Computed values

MgMnRh2C (space group P4/mmm, #123) by r²SCAN -> volume 13.1 Å³ per atom
BiCuW2O8 (space group P-1, #2), magnesium incorporated on the copper sublattice, at the chemical potential limit most favorable to the defect by r2SCAN with HSE06 band edges (remark: further charges may be stable) -> formation energy with Fermi level at valence band top (charge 0) 1.62 eV
scheelite-type calcium selenate, lithium incorporated on the calcium sublattice by r2SCAN with HSE06 band edges -> emission width at 300 K (electron capture at charge 0) 0.76 eV
RbSbS3 (space group P21, #4) by derived from HSE06, and from the study of doping limits (r2SCAN+rVV10, against HSE06's band edges) -> span between the two doping limits 1.25 eV
NaCuF4 (space group P21/c, #14) by r²SCAN -> energy above hull 38 meV/atom, cohesive energy 3.53 eV/atom, density 3.69 g/cm³
Ba2Pt6InGa (space group R-3m, #166) by r²SCAN -> field gradient Vzz (Ba) -6.96 ×10²¹ V/m², field gradient's asymmetry (Ba) 0.01, quadrupole coupling size (Ba) 39.7 MHz, highest NQR line (Ba) 19.8 MHz, field gradient Vzz (In) -23.4 ×10²¹ V/m², field gradient's asymmetry (In) 0.00
CuInS2(101) [I-42d] covered by InGaO3(11-20) [P63/mmc] by r2SCAN+rVV10 -> work of separation 0.980 J/m², shortest distance across 2.01 Å, interface dipole -0.912 eV
Zr2MoAu (space group P4/mmm, #123) by PET-MAD-S 1.6 (machine-learned potential) -> lowest optical phonon at the zone centre (negative if imaginary) 94.06 cm⁻¹
SbSeF (space group P3m1, #156) by r2SCAN+rVV10 shifted to the HSE06 gap -> refractive index at long wavelengths 2.95, electronic permittivity 8.70, refractive index at 589 nm 3.28, birefringence at long wavelengths 0.165, birefringence at 589 nm 0.290, onset of direct absorption at 1 per μm 1.29 eV
MgMnAsO6 (space group P-31c, #163) by r2SCAN+U -> vibrational free energy (50 K) 76 meV/atom, vibrational free energy (100 K) 75 meV/atom, vibrational free energy (200 K) 69 meV/atom, vibrational free energy (298 K) 57 meV/atom, vibrational free energy (600 K) -15 meV/atom, vibrational free energy (1000 K) -165 meV/atom
Cs2MnI6 (space group Fm-3m, #225) by r²SCAN -> mean spins with what they induce (Mn) 3.12 μB
1T-iridium ditelluride, (0001) facet by r2SCAN+D4 -> work function 5.10 eV [lab value: IrTe2 (P-3m1): work function = 5.3 eV (single crystal, (001) face, 298 K, photoemission secondary-electron edge)]